Calculated properties

ZnWO4 (P2/c) / PBE+U (remark: without LO-TO splitting) / highest zone-center phonon frequency 861 cm-1; vs expt.: highest zone-centre phonon 908 cm⁻¹ (wolframite, monoclinic, powder, 300 K, Raman scattering)
Be2Hf (P6/mmm), +2.25% [11-20] uniaxial strain / DFT-r2SCAN / mean transverse strain -0.382 %
Ca3Mn2Ge3O12 (I41/a), T/K = 600 / r²SCAN+U / lattice thermal conductivity (a) 2.2 W/(m K) / lattice thermal conductivity (b) 2.2 W/(m K) / lattice thermal conductivity (c) 1.9 W/(m K)
SrY2O4 (Pnma), Y vacancy, site 4c at 0.08 0.25 0.39 / DFT-HSE06 (remark: further charges may be stable) / zero phonon line (electron capture at charge -2) 3.82 eV / relaxation energy (electron capture at charge -2) 1.22 eV / mean phonon energy (electron capture at charge -2) 46 meV / lower bound on the Huang Rhys factor (electron capture at charge -2) 26.8 / classical barrier to nonradiative capture (electron capture at charge -2) 1.39 eV / emission peak if radiative (electron capture at charge -2) 2.60 eV
HfZrRh2Sb2 (R3m) / WC / computed smallest direct gap 1.524 eV
K10Zn4Ge4Se3S14 (Imm2) / Boltzmann equation in r²SCAN / mean width of the phonons, as a share of their frequency, at 300 K by the Boltzmann equation in r2SCAN 8.34 %
AuGeSb (P213) / DFT-HSE06 / lowest optical phonon at the zone centre (negative if imaginary) 56.67 cm⁻¹
Bi2OF4 (C2/c) / DFT-r2SCAN / elongation of the equilibrium shape 1.329 / flatness of the equilibrium shape 1.17 / share of the equilibrium shape on its main form of face 31 % / mean surface energy of the equilibrium shape 0.36 J/m² / formation energy of a 5 nm particle -2.298 eV per atom / sphericity of the equilibrium shape 0.89
C16H15N3O2 (Cc) / r²SCAN+rVV10 / electron density of states mass 2.1 m_e / effective density of conduction states at 300 K 7.6e+19 per cm³ / distance to the next conduction band 0.37 eV / hole mass 19 m_e / hole density of states mass 8.5 m_e / effective density of valence states at 300 K 6.2e+20 per cm³
Cs3TmY2S6 (C2/m) / r²SCAN+rVV10 (remark: 4f levels left out) / energy above hull 3 meV/atom / density 4.58 g/cm³
HoIr (Pm-3m) / r²SCAN0 / formation energy -1.10 eV/atom; vs expt.: formation enthalpy -161 kJ/mol (298 K, high temperature calorimetry)
AgZnGaSe3 (Cm) / r²SCAN+rVV10 and r²SCAN / strongest infrared line 204 cm-1 / strongest infrared line's intensity 215 km/mol / total infrared intensity 997 km/mol / highest polar longitudinal frequency 289 cm-1
FeHfBr6 (C2/c) / r²SCAN+U+rVV10 / electron mass (along a) 3.3 m_e / electron mass (along b) 6.3 m_e
Y2Ir4AlSn3 (P-4m2) / DFT-r2SCAN / nearest neighbours (Ir–Sn) 2.57 Å / nearest neighbours (Ir–Al) 2.59 Å / nearest neighbours (Y–Sn) 3.29 Å
Mg2Mo3O8 (P63mc), Mo on Mg's site, site 2b at 1/3 2/3 0.44 / r²SCAN with HSE06 band edges (remark: further charges may be stable) / zero phonon line (electron capture at charge +2) 2.01 eV / relaxation energy (electron capture at charge +2) 0.29 eV / mean phonon energy (electron capture at charge +2) 71 meV / lower bound on the Huang Rhys factor (electron capture at charge +2) 4.1 / emission peak if radiative (electron capture at charge +2) 1.71 eV
ZrFe2CP (Cmcm) / DFT-r2SCAN / mean Bader charge (Zr) 1.91 e / mean Bader charge (Fe) 0.40 e / mean Bader charge (C) -1.67 e / mean Bader charge (P) -1.04 e